First-principles data

- Sc4GeSbSe2 (P2/m, monoclinic): DFT-r2SCAN mean interband ε2 from 800 to 2500 nm 7.0
- InAlPSb (Pmm2, orthorhombic), in the unit cell of InAlAsSb: PET-MAD-S 1.6 (machine-learned potential) lowest optical phonon at the zone centre (negative if imaginary) 40.89 cm⁻¹
- Sr0.5Ca0.5HfO3/KTaO3 heterojunction on a (001) KTaO3 substrate: a dielectric-dependent hybrid with spin–orbit coupling hole barrier from the first layer into the second -0.210 eV, calculated first layer's gap 6.439 eV, calculated second layer's gap 3.775 eV
- Ag2CuBrCl2 (Cmc21): r²SCAN+rVV10 mean Bader charge (Ag) 0.53 e, mean Bader charge (Cu) 0.59 e, mean Bader charge (Br) -0.47 e, mean Bader charge (Cl) -0.59 e
- Ba4Ta6O19 (I23, cubic): r²SCAN+rVV10 density 7.33 g/cm³, energy above competing phases 49 meV/atom, cohesive energy 7.16 eV/atom
- Ti2Ru3Al (P4/mmm), +2.4% biaxial strain in the (001) plane: DFT-HSE06 calculated band gap 0.00 eV
- LiYF4 (I41/a), (001) surface, 10.7 Å film: DFT-HSE06 calculated band gap 9.00 eV; vs experiment: bulk LiYF4 (I41/a): band gap 10.48 eV
- K3BAs2 (C2/c, monoclinic), C atom occupying an As lattice site: DFT-HSE06 (remark: further charges may be stable) transition level above valence band (0/-1) 0.93 eV, transition level below conduction band (0/-1) 1.17 eV
- amorphous Hf61Nb34Si5 oxide: r²SCAN+rVV10 (remark: a learned potential made the glass) mean Born charge (Hf) 5.12 e, mean Born charge (Nb) 5.82 e, mean Born charge (O) -2.44 e, mean Born charge (Si) 3.66 e
- LiPtBi2 (P-3m1, trigonal): DFT-r2SCAN permittivity at 633 nm (ε1) -9.3, permittivity at 633 nm (ε2) 25
- YCrIn5 (P4/mmm): DFT-r2SCAN plasma frequency 5.14 eV, rms Fermi velocity 8.13 ×10⁵ m/s, resistivity times mean free path 16.1 ×10⁻¹⁶ Ω m², lowest plasma frequency 5.00 eV, highest plasma frequency 5.39 eV, resistivity times mean free path along best axis 15.0 ×10⁻¹⁶ Ω m²
- Pd5Sn (R32, rhombohedral): DFT-PBEsol resistivity times mean free path, ρλ (in the basal plane) 9.157 10⁻¹⁶ Ω m², resistivity times mean free path, ρλ (along c) 17.10 10⁻¹⁶ Ω m², Poisson's ratio (Hill average) 0.375, longitudinal speed of sound in a polycrystal 4.669 km/s, transverse speed of sound in a polycrystal 2.090 km/s, elastic Debye temperature 282.8 K
- C18H22MgO14 (P-1, triclinic): DFT-HSE06 calculated band gap 4.18 eV
- ScRh5 (Cmmm): DFT-r2SCAN nearest neighbours (Rh–Rh) 2.67 Å, nearest neighbours (Sc–Rh) 2.71 Å
- tetragonal Ga2Te5 (100) with a hexagonal Zr (10-10) overlayer: r²SCAN+rVV10 shortest distance across 2.75 Å, interface dipole -1.88 eV
- MgMnV(PO4)2F2 (P-1): r²SCAN+U elastic constant (C44) 76.1 GPa, elastic constant (C55) 69.0 GPa, elastic constant (C66) 38.8 GPa, elastic constant (C14) 3.0 GPa, elastic constant (C15) 33.7 GPa, elastic constant (C16) 3.3 GPa
- RbKAgP (P21/m, monoclinic): DFT-HSE06 calculated least direct gap 1.86 eV, calculated band gap with spin-orbit coupling 1.84 eV
- CaLaPdSi3 (Fmmm, orthorhombic): DFT-r2SCAN nearest neighbours (Si–Si) 2.37 Å, nearest neighbours (Pd–Si) 2.38 Å, nearest neighbours (La–Si) 3.20 Å, nearest neighbours (Ca–Si) 3.22 Å
- C10H4CuN5O2 (P-1): r²SCAN+rVV10 mean Bader charge (Cu) 0.94 e, mean Bader charge (C) 0.73 e, mean Bader charge (O) -1.21 e, mean Bader charge (N) -1.35 e, mean Bader charge (H) 0.22 e
- YSc2GaN4 (R3m): DFT-PBEsol bulk modulus 200 GPa
- LiPuH2Cl8 (P-1, triclinic): r²SCAN+rVV10 net moment 0.00 μB/atom
- KOsOCl4 (C2/m), +1.6% uniaxial strain along [010]: rev-vdW-DF2 volume 22.2 Å³/atom
- cubic BaSnO3 (110) with a cubic Cs2SnCl6 (110) overlayer: r²SCAN+rVV10 work of separation 0.295 J/m², shortest distance across 2.71 Å, interface dipole -0.246 eV
- Tl2MgRh3F12 (R-3m, rhombohedral): DFT-r2SCAN plasma frequency 0.74 eV, rms Fermi velocity 1.08 ×10⁵ m/s, resistivity times mean free path 115 ×10⁻¹⁶ Ω m², lowest plasma frequency 0.04 eV, highest plasma frequency 0.91 eV, resistivity times mean free path along best axis 76.6 ×10⁻¹⁶ Ω m²
- SrFe2In9 (P6/mmm): DFT-r2SCAN net moment 0.00 μB/atom
- Ag3SeF2 (Immm), (010) surface, 10.3 Å film: HSE03+SOC work function 5.48 eV
- Mg3Sb2 (I-42d, tetragonal), temperature: 300: DFT-r2SCAN lattice thermal conductivity in its best direction at 300 K by the Boltzmann equation in r2SCAN 4.40 W/(m K), mean lattice thermal conductivity with one isotope of each element at 300 K by the Boltzmann equation in r2SCAN 4.25 W/(m K), share of the heat-carrying phonons' scattering that is by four-phonon collisions at 300 K by the Boltzmann equation in r2SCAN 8.5 %, free path beyond which half of the heat is carried at 300 K by the Boltzmann equation in r2SCAN 94.2 nm, lattice thermal conductivity along a at 300 K by the Boltzmann equation in r2SCAN 4.40 W/(m K), lattice thermal conductivity along b at 300 K by the Boltzmann equation in r2SCAN 4.40 W/(m K); vs experiment: Mg3Sb2 (P-3m1): thermal conductivity 1.55 W/(m K) (single crystal, in the basal plane, steady state below 300 K)
- Sr7W4O19 (C2/m), (100) surface: r²SCAN+rVV10 surface energy 0.89 J/m2
- ZnSi2Se (R3m, rhombohedral): DD-r²SCANH with spin-orbit coupling excess of the least direct gap over the band gap by DD-r2SCANH 0.59 eV
- LiBaF3 (Pm-3m), on the r2SCAN structure: r²SCAN with spin-orbit coupling, by independent particles and with the shift to HSE06's gap, where absorption reaches 1 per μm calculated optical gap 9.57 eV; vs experiment: band gap 9.8 eV
- In2BPBi2 (I-4m2, tetragonal): HSE03 calculated band gap 0.00 eV
- LaIrAl6 (P4/mmm, tetragonal), neutral Ir vacancy, 32-atom simulation cell, with respect to the elemental phases: SevenNet-l3i5 (machine-learned potential) defect formation energy 2.85 eV